Computed values

hexagonal AsHfZr (P$\bar{6}$2m) / r²SCAN / imaginary dielectric function ε$_{2}$ (interband only) at 0.5 eV 53 / imaginary dielectric function ε$_{2}$ (interband only) at 0.75 eV 34 / imaginary dielectric function ε$_{2}$ (interband only) at 1 eV 35 / imaginary dielectric function ε$_{2}$ (interband only) at 1.25 eV 28 / imaginary dielectric function ε$_{2}$ (interband only) at 1.5 eV 35 / imaginary dielectric function ε$_{2}$ (interband only) at 2 eV 34
triclinic BiGa$_{6}$In$_{12}$ (P$\bar{1}$) / r²SCAN / partial DOS of In 5s states at E$_{F}$ per eV and In atom 0.11 / partial DOS of In 5p states at E$_{F}$ per eV and In atom 0.29 / partial DOS of Ga 4s states at E$_{F}$ per eV and Ga atom 0.089 / partial DOS of Ga 4p states at E$_{F}$ per eV and Ga atom 0.28 / partial DOS of Bi 6s states at E$_{F}$ per eV and Bi atom 0.048 / partial DOS of Bi 6p states at E$_{F}$ per eV and Bi atom 0.45
monoclinic F$_{6}$InLiW (C2/c) / r2SCAN+U (remark: Some of its fitted couplings may be false, so none of these values can be relied on) / magnetic Curie temperature 0.64 K / T$_{MFA}$ 0.92 K / Curie–Weiss θ 0.92 K / width of the magnon spectrum 0.38 meV / magnon stiffness constant D 1.0 meV Å² / A$_{exch}$ 0.01 pJ/m
SrScF5 (Immm) / r2SCAN shifted to the HSE06 gap / refractive index in the long-wavelength limit 1.41 / ε$_{∞}$ 1.98 / refractive index at a wavelength of 589 nm 1.41 / zero-frequency electronic birefringence Δn(0) 0.025 / optical birefringence at 589 nm 0.027 / Abbe number 88
monoclinic Ca$_{2}$HfO$_{6}$V (C2/m) / r2SCAN+U / m*$_{h}$,b 5.4 mₑ / effective hole mass along the crystallographic c axis 9.8 mₑ
monoclinic O$_{7}$P$_{2}$Ti (P2$_{1}$/c) / r²SCAN / principal component of the electric field gradient at the titanium site -1.04 ×10²¹ V/m² / EFG asymmetry parameter η at the Ti site 0.77 / Ti quadrupolar coupling constant C$_{Q}$ (absolute value) 6.19 MHz / highest nuclear quadrupole resonance frequency of titanium 1.24 MHz
cubic AlBa$_{2}$NbO$_{6}$ (Fm$\bar{3}$m), native O interstitial / r2SCAN with HSE06 band edges / (−/2−) defect level above the top of the valence band 3.55 eV / (−/2−) defect level below the bottom of the conduction band 0.94 eV
rhombohedral CoCu$_{2}$S$_{8}$Sn$_{3}$ (R$\bar{3}$m) / r²SCAN / density of states at the Fermi energy including spin-orbit interaction 0.24 per eV per atom
rhombohedral Mo$_{3}$Nb$_{3}$Pt$_{2}$ (R32) / SevenNet-l3i5 (machine-learned potential) (remark: without LO-TO splitting) / highest phonon wavenumber at q = 0 (without LO–TO splitting) 249 1/cm
hexagonal Au$_{2}$BiLa (P6$_{3}$/mmc) / r2SCAN+rVV10 / B$_{0}$ 85 GPa
tetragonal CuNi$_{4}$Rh$_{5}$ (P4/mmm) / HSE06 / calculated E$_{gap}$ 0.0 eV
Fm-3m TiN(100) on Fd-3m Si(100) / r2SCAN+rVV10 with HSE06 band edges (remark: this method failed a lab check: a barrier's change between two metals on one substrate) / electron injection barrier 0.65 eV / hole injection barrier 0.46 eV [measured: TiN on Si: Schottky barrier for electrons 0.55 eV ((100) face, n-type, polycrystalline contact, I-V), Schottky barrier for holes 0.57 eV ((111) face, p-type, I-V)]
CuAu-ordered CuInS$_{2}$ (P$\bar{4}$m2), +2% isotropic strain within the (100) plane / r²SCAN (remark: without LO-TO splitting) / highest phonon wavenumber at q = 0 (without LO–TO splitting) 296 1/cm [measured: unstrained CuInS2 (I-42d): highest zone-centre phonon 328 cm⁻¹ (infrared spectroscopy)]
BaAu2SnS4 (C2221), self-trapped electron / r2SCAN+rVV10 (remark: no self-trapped carrier was found) / self-trapping energy E$_{ST}$ 0.00 eV
Pb2MoO4 (P-4) / r²SCAN / B$_{0}$ 57 GPa
NdTe (100) (Fm$\bar{3}$m) deposited on CdO (100) (Fm$\bar{3}$m) / r2SCAN+rVV10 (remark: this method failed a lab check: work of separation) / work per unit area to separate the interface into two free surfaces 1.65 J/m²
monoclinic Hf$_{6}$Ir$_{5}$Ru (P2/m) / r²SCAN / partial DOS of Hf 5d states at E$_{F}$ per eV and Hf atom 0.45 / partial DOS of Ru 4d states at E$_{F}$ per eV and Ru atom 0.44 / partial DOS of Ir 5d states at E$_{F}$ per eV and Ir atom 0.38
orthorhombic CeCuEuSe$_{2}$Te (Cmcm) / r2SCAN+rVV10 / energy above the convex hull 54 meV/atom / cohesive energy of the solid 4.76 eV per atom / mass density 6.44 g/cm3
monoclinic MnN$_{2}$Sr (P2$_{1}$/c), neutral vacancy on the N sublattice / r²SCAN / net moment change per monovacancy (ΔM$_{vac}$) 1 μ_B
HgZnSe2 (P3m1) / HSE06 / lowest zone-centre optic mode frequency (negative when imaginary) 21.71 1/cm
tetragonal Ge$_{4}$MoNi$_{2}$Zr (P4mm) / r²SCAN / heat of formation -0.4 eV per atom
rhombohedral BBe$_{2}$CsF$_{2}$O$_{3}$ (R32) / r²SCAN / refractive index n$_{⊥}$ for polarisation normal to c 1.515 / refractive index for light polarized along the c axis 1.457
cubic Ge$_{13}$Os$_{4}$Tb$_{3}$ (Pm$\bar{3}$n) / r²SCAN / B$_{0}$ 128 GPa
rhombohedral Cl$_{2}$Er (R3m) / r2SCAN+D4 / volume per atom 25 Å^3/atom